DFT results

r2SCAN predicts that orthorhombic InCd2Ca (Cmcm) has an avg. Bader charge (Ca) of 1.38 e, an avg. Bader charge (Cd) of -0.41 e and an avg. Bader charge (In) of -0.55 e.
LDA predicts that orthorhombic SnTe (Pnma) (biaxially strained by -3% in the (100) plane) has a mean atomic volume of 28.7 Å3/atom. Experimentally, unstrained SnTe (Fm-3m) has a volume of 31.11 Å³/atom (diffraction).
r2SCAN gives L12 FePt3 (Pm-3m) an absorption cross section per unit volume of a small sphere in water from 400 to 700 nm of 8.8 μm²/μm³ and an absorption cross section per unit volume of a small sphere in water from 700 to 1350 nm of 2.1 μm²/μm³.
r2SCAN gives tetragonal Ga2InZr2 (P4/mbm) a Zr 4d projected DOS at the Fermi level (states/eV per Zr atom) of 0.64, an In 5s projected DOS at the Fermi level (states/eV per In atom) of 0.027, an In 5p projected DOS at the Fermi level (states/eV per In atom) of 0.084, a Ga 4s projected DOS at the Fermi level (states/eV per Ga atom) of 0.004 and a Ga 4p projected DOS at the Fermi level (states/eV per Ga atom) of 0.089.
r²SCAN+SOC predicts that holes in triclinic NaC3H2O3N3·H2O (P-1) (remark: The holes are so heavy that they may hop rather than move in bands, which the calculation assumes) has a maximum PF/τ at 300 K of 4.8 ×10¹⁰ W/(m K² s), a maximum PF/τ at 600 K of 5.0 ×10¹⁰ W/(m K² s) and a maximum PF/τ at 900 K of 4.7 ×10¹⁰ W/(m K² s).
r²SCAN+rVV10 shifted to the HSE06 gap gives monoclinic Be2BrCl3 (Cm) a real part of the refractive index at 589 nm with the electric field 21° off the a axis of 1.69, a n (λ = 589 nm, E at 49° to c) of 1.71 and a n (E ∥ b, λ = 589 nm) of 1.75.
PBEsol+DMFT at 600 K with a fixed double counting, paramagnetic gives TiTaFe4Ge2 (P4/mmm) (double counting: fixed, bands: pbesol, kelvin: 600) a DMFT-calculated electronic gap of the paramagnet of 0.0 eV, a DMFT mass renormalization of 1.79, a Sommerfeld coefficient γ per formula unit from DMFT of 31.3 mJ/(mol K²), a maximum persistent local magnetic moment along one axis in the paramagnetic state (DMFT) of 0.45 Bohr magnetons and a maximum DMFT instantaneous local moment √⟨m_z²⟩ of 1.71 Bohr magnetons.
r2SCAN gives monoclinic MgSrP3O2N5 (P2_1/c) (T = 300 K) a κL,a of 3.8 W m-1 K-1, a b-axis lattice thermal conductivity of 4.3 W m-1 K-1 and a LTC along the c-axis of 3.1 W m-1 K-1.
r2SCAN predicts that monoclinic Ga6Sr5O14 (P2_1/c) (T = 600 K) has a 50% thermal conductivity accumulation frequency at 100 nm grain size of 59 1/cm and a 90% thermal conductivity accumulation frequency at 100 nm grain size of 350 1/cm.
r²SCAN+rVV10 gives monoclinic GeWO5 (P2_1/c) a mean atomic volume of 10.7 Å3/atom.
r2SCAN gives hexagonal MnNbB4 (P6/mmm) a compression modulus of 218 GPa.
rev-vdW-DF2 gives trigonal Cu2Mg2Ba3As4 (P-3m1) (remark: doubtful: the gap is so narrow that the bands may be crossed or inverted) a theoretical band gap Eg of 0.09 eV.
r2SCAN predicts that orthorhombic TlP5 (Pmc2_1) (remark: without LO-TO splitting) has a highest optical phonon frequency at Γ of 488 1/cm.
r2SCAN gives tetragonal Ru4Sr11O24 (I4_1/a) a bulk-to-shear modulus ratio of 2.11, a longitudinal wave speed cL of 5.56 km s⁻¹, a transverse speed of sound of 3.00 km s⁻¹, a mean sound speed of 3.34 km s⁻¹, a Debye characteristic temperature of 414 K and a minimum lattice thermal conductivity κ_min of 1.1 W m-1 K-1.
r2SCAN gives tetragonal RuNiCr2 (I4/mmm) a lightness (L*) of 83, a CIELAB a* of -1, a b* coordinate in CIELAB colour space of 2 and a CIE 1976 a,b chroma of 3.
r²SCAN+rVV10 shifted to the HSE06 gap gives triclinic TlKGeSeS2 (P-1) a theoretical E_onset − Eg of 0.40 eV, an optical absorption edge at 10 μm⁻¹ (direct transitions only) of 3.08 eV, a 589 nm absorption coefficient due to k-conserving transitions of 0.00 per μm and a η_max of an ideal 0.5 μm thick solar cell (direct transitions only) of 6.6 %.